- beta-Ni4Mo: LDA (VWN) DOS within ~0.2 eV of EF 1.027 states/eV per atom
- Co2CaP2 (I4/mmm): PBEsol+SOC DOS within ~0.2 eV of EF 0.569 states/eV per atom, largest on-site spin moment 0.515 μ_B, maximum absolute local orbital moment 0.025 μ_B; vs lab value: ordered moment 0.35 μB (single crystal, for Co, 4.2 K, zero-field 59Co NMR)
- Pb2Zr2CGe3 (Pmm2): DFT-PBEsol DOS within ~0.2 eV of EF 0.568 states/eV per atom
- UVC2 (Pnma), (100) surface, 8.3 Å film: DFT-PBEsol DOS within ~0.2 eV of EF 1.102 states/eV per atom, DOS spin polarization near EF 20.49 %
- CuHfSc2 (P4/mmm): WC DOS within ~0.2 eV of EF 1.017 states/eV per atom, average vF 2.803 10⁵ m/s
- VMo2N3 (R32): LDA (VWN) DOS within ~0.2 eV of EF 0.516 states/eV per atom
- NiZrGe4 (P4/mmm), -2% (001) biaxial strain: DFT-r2SCAN DOS within ~0.2 eV of EF 0.407 states/eV per atom, E(ε) − E(0) 6.938 meV atom⁻¹, average in-plane normal stress (+ tensile, − compressive) -3.130 GPa
- Al3Cu5 (Cmmm): DFT-r2SCAN DOS within ~0.2 eV of EF 0.177 states/eV per atom
- Hf2CSb (P6_3/mmc): DFT-HSE06 DOS within ~0.2 eV of EF 0.377 states/eV per atom, polycrystalline shear modulus in the Voigt-Reuss-Hill approximation 58.59 GPa, E_Hill 156.3 GPa, single-crystal elastic constant C11 197.2 GPa, single-crystal elastic constant C12 152.4 GPa, single-crystal elastic constant C13 106.6 GPa
- RuVNb4 (P4/mmm): DFT-r2SCAN DOS within ~0.2 eV of EF 0.878 states/eV per atom, orientationally averaged unscreened plasma frequency 6.001 eV, bare in-plane plasma frequency ωp,ab 6.531 eV, c-axis Drude plasma frequency 4.769 eV, direction-averaged resistivity scaling figure of merit (ρ0λ) 7.733 10⁻¹⁶ Ω m², ab-plane ρ × λ 6.424 10⁻¹⁶ Ω m²
- NiCoNa2O4 (C2/m), [100], [010] shear strain component = +3.6%: DFT-PBEsol DOS within ~0.2 eV of EF 0.345 states/eV per atom, DOS spin polarization near EF 98.76 %, largest on-site spin moment 0.808 μ_B, E(ε) − E(0) 2.587 meV atom⁻¹, stress in shear 2.474 GPa
- ordered SrNiSi2.5Ge0.5 (Amm2), pressurized to 4 GPa: DFT-HSE06 DOS within ~0.2 eV of EF 0.243 states/eV per atom